Calculated properties

| compound | symmetry | system | method | remark | result | experiment |
|---|---|---|---|---|---|---|
| BeCd3S2Se2 | R3m | - | r²SCAN | - | K_0 60 GPa | - |
| trigonal ordered Si0.5Ge0.25Sn0.25 | #156 | - | HISS+SOC | doubtful | theoretical band gap 0.20 eV | - |
| triclinic Mg2CuTeO6 | #1 | - | r²SCAN and HSE06 | signs depend on the cell's orientation | piezoelectric stress coefficient e11 0.26 C/m2; piezoelectric stress coefficient e12 0.03 C/m2; piezoelectric stress coefficient e13 0.13 C/m2; piezoelectric stress coefficient e14 -0.19 C/m2; piezoelectric stress coefficient e15 0.00 C/m2; piezoelectric stress coefficient e16 -0.15 C/m2 | - |
| tetragonal CdCuAgSiTe4 | #82 | temperature: 300 K | r²SCAN+rVV10 | - | cubic anharmonic force as a percentage of the harmonic force at classical thermal displacements 23; percent of heat-carrying phonon scattering due to four-phonon processes 22; percentage contribution of tunneling to thermal conductivity 4 | - |
| berlinite-type GaPO4 (01−12)/Ag (001) interface | - | - | r²SCAN+rVV10 | this method failed a lab check: a work of adhesion's change between two substrates | interfacial work of separation 0.73 J/m2; work of adhesion (lesser of the work of separation and twice the metal surface energy) 0.73 J/m2; θ_c 116 deg | - |
| orthorhombic Mo3Fe2LiN6 | #63 | (012) face | PBEsol | - | surface energy per unit area 2.06 J/m2 | - |
| orthorhombic GaNaTeSe | #24 | - | r²SCAN+rVV10 | - | E_f -0.83 eV atom⁻¹ | - |
| trigonal Ga2Ca2Se2S3 | #164 | electron transport | r²SCAN with spin–orbit coupling | - | Seebeck coefficient (1e+18 cm⁻³ doping, 300 K) -303 μV K⁻¹; Seebeck coefficient (1e+19 cm⁻³ doping, 300 K) -132 μV K⁻¹; Seebeck coefficient (1e+20 cm⁻³ doping, 300 K) -27 μV K⁻¹ | - |
| rhombohedral ZnTl3Li3Br8 | #166 | - | r²SCAN+rVV10 | - | average volume per atom 27.8 Å³/atom | - |
| LaYBi | P4/nmm | - | r²SCAN+rVV10 | - | E_f -0.87 eV atom⁻¹ | - |
| monoclinic Cd4BeSe2Te3 | #8 | - | r²SCAN | - | E_f -0.61 eV atom⁻¹ | - |
| perovskite potassium magnesium fluoride | #221 | - | r²SCANh | - | shear modulus of a randomly oriented polycrystal 52.5 GPa; tensile modulus (isotropic) 129 GPa; effective isotropic Poisson ratio 0.230; C11 152 GPa; C12 43.3 GPa; C13 43.3 GPa | shear modulus = 47 GPa (cubic perovskite), Poisson's ratio = 0.233 (cubic perovskite, 293 K, Hill average of single-crystal elastic constants, ultrasonic pulse), C11 = 138 GPa, C12 = 44.1 GPa (298 K, ultrasonic pulse superposition) |